Calculated properties

Calculations on Na4CaBi2 [I-42d] with HSE06+D3 yield an average volume per atom of 28.1 Å3/atom. Calculations on tetragonal Hf4NbN5 [#87] with DFT-r2SCAN yield an average volume per atom of 11.4 Å3/atom. Calculations on IrAsSe [Pmn21] with r²SCAN+rVV10 yield an average volume per atom of 18.2 Å3/atom. With DFT-r2SCAN, we obtain for trigonal AlSiCN [#156] an average volume per atom of 10.4 Å3/atom. Calculations on tetragonal BaLaS2F [#129] (+0.5% (100) biaxial strain) with r²SCAN+D4 yield an average volume per atom of 26.1 Å3/atom. Calculations on rhombohedral La6ZrO12 [#148] with DFT-r2SCAN yield an average volume per atom of 16.4 Å3/atom. With DFT-HSE06, we obtain for Ti3Ga [Cmcm] an average volume per atom of 16.1 Å3/atom. In experiments on Ti3Ga (P63/mmc), the volume is 16.54 Å³/atom (diffraction). With DFT-r2SCAN, we obtain for tetragonal BeMgCd2Te4 [#111] (-1.6% (001) biaxial strain) an average volume per atom of 31.0 Å3/atom.